Computed values

| Compound | Space group | Case | Method | Remark | Result | observed |
|---|---|---|---|---|---|---|
| tetragonal zircon BiVO4 | - | element: Li | r²SCAN | - | strain ε_max after filling with Li 2.4 %; mean potential for lithium intercalation 1.49 V; theoretical specific capacity for lithium insertion 81 mAh/g | - |
| Sm2Bi2Si3O12 | I213, #199 | - | r²SCAN | 4f moments left out | magnetic moment per atom 0.00 μB per atom | - |
| Ca2LaRuO6 | Cmc21 | - | r²SCAN | - | crystal density 4.59 g cm⁻³; decomposition energy (negative if stable) 172 meV/atom; cohesive energy Ec 5.69 eV/atom | - |
| Yb2ScTaO6 (ytterbium scandium tantalum oxide) | P21/c, #14 | - | r²SCAN | - | magnetic moment per atom 0.00 μB per atom | - |
| TlCl2 (thallium chloride) | I41/a, #88 | - | r2SCAN+rVV10 | - | magnetic moment per atom 0.00 μB per atom | - |
| LaBiI2F | P-3m1, #164 | - | r²SCAN | - | volume per atom 34.4 Å³ per atom | - |
| NaNCO | R3m, #160 | 2.5 GPa | r²SCAN | - | calculated minimum vertical band gap 5.281 eV | - |
| orthorhombic KBF4 | - | - | HSE | - | calculated minimum direct band gap 10.87 eV | - |
| Na3MgNbO5 (sodium magnesium niobium oxide) | P-1, #2 | - | HSE | - | calculated band gap 5.50 eV | - |
| L12 ScAl3 | Pm-3m, #221 | 5 GPa | r²SCAN | - | ρ(300 K) 5.2 μΩ·cm | - |
| La-Pb compound LaPb3 | Pm-3m, #221 | - | r²SCAN | - | E_form -0.57 eV/atom | formation enthalpy = -229 kJ/mol (at 300 K, by direct isoperibol calorimetry) |
| NO3Cl | P21 | - | r2SCAN+D4 | - | magnetic moment per atom 0.00 μB per atom | - |
| Sr2NbMoO6 (strontium niobium molybdenum oxide) | P21/c, #14 | - | HSE | - | E_form -2.74 eV/atom | - |
| GeS | R3m, #160 | - | GW (G0W0@PBE) | doubtful: the step to a band edge, which was taken from another method's bands, may not hold here | calculated band gap 0.24 eV | GeS (orthorhombic layered, Pnma): band gap = 1.69 eV (80 K, optical absorption) |
| In2PAs | P3m1 | +1% biaxial strain in the (0001) plane | GFN1-xTB (tight binding) | - | lowest Γ-point phonon frequency excluding acoustic modes (imaginary reported as negative) 18.36 cm⁻¹ | - |
| Gd-Pt compound GdPt | Fm-3m, #225 | - | GGA-PBE | - | volume per atom 24.6 Å³ per atom | GdPt (Pnma): volume = 22.25 Å³/atom (diffraction) |
| ordered Si0.5Ge0.5 | Pmma, #51 | (001) biaxial strain, ε = -0.5% | GGA-PBE | - | calculated band gap 0.24 eV | Si0.5Ge0.5 (alloy, amorphous): optical gap = 1.43 eV (film, hydrogenated a-Si,Ge:H, about 50 at.% Ge, magnetron sputtered, Tauc plot) |
| ThOs2Si2 | I4/mmm | - | r²SCAN | - | spin polarization of the current (negative for minority spin) 0.0 % | - |
| Rb2AuSn | I-42m | - | HSE | - | calculated minimum direct band gap 0.94 eV | - |
| LiHgO (lithium mercury oxide) | R-3m, #166 | - | r²SCAN | - | E_form -1.17 eV/atom | - |
| SrNiSb | Pnma | - | r²SCAN | - | crystal density 6.48 g cm⁻³; decomposition energy (negative if stable) 138 meV/atom; cohesive energy Ec 3.64 eV/atom; electronic density of states at the Fermi level N(EF) 0.68 per eV per atom | - |
| GeSi2 | P3m1 | - | GGA-PBE | - | calculated band gap 0.58 eV | - |
| ordered Sn0.5Ge0.5I2 | Pm, #6 | - | r²SCAN | - | me* 0.29 m0 | - |
| KSe3Br | R3m | - | GGA-PBEsol | - | E_form -0.38 eV/atom | - |
| WNbCSi | P3m1, #156 | - | WC | - | N(E) within ~0.2 eV of EF 0.669 states/eV per atom; mean Fermi velocity ⟨vF⟩ 2.931 10⁵ m/s | - |
| Tl2TeO3 | P3, #143 | - | r²SCAN | - | crystal density 7.37 g cm⁻³; decomposition energy (negative if stable) 59 meV/atom; cohesive energy Ec 3.43 eV/atom | - |
| LuOs2Si2 (lutetium osmium silicide) | I4/mmm, #139 | - | r²SCAN | - | electrical resistivity of a square nanowire 8 nm wide at 300 K (r2SCAN) 27.1 μΩ·cm | - |
| Al3PSb2 | I-4m2 | - | GGA-PBEsol | without LO-TO splitting | highest optical phonon frequency at Γ 380 cm⁻¹ | - |
| Ba | Im-3m, #229 | - | PET-MAD-S 1.6 (machine-learned potential) | - | volume per atom 63.0 Å³ per atom | volume = 63.44 Å³/atom (300 K, diffraction) |
| K-Ir-Sn compound KIrSn4 | I4/mcm, #140 | - | r²SCAN | - | crystal density 6.69 g cm⁻³; cohesive energy Ec 3.73 eV/atom; electronic density of states at the Fermi level N(EF) 0.13 per eV per atom | - |
| Na2FeO3 (sodium iron oxide) | C2/m, #12 | double counting: following, kelvin: 600 | PBEsol+DMFT at 600 K with no U on the anions, paramagnetic | - | DMFT bandgap Eg in the PM phase 0.7 eV; largest persistent on-site moment along one axis in the paramagnetic DMFT solution 3.7 μ_B; highest DMFT-calculated instantaneous local moment along the quantization axis 3.86 μ_B | - |
| hexagonal La2O2S | - | - | PW91 | - | me* 0.97 m0 | - |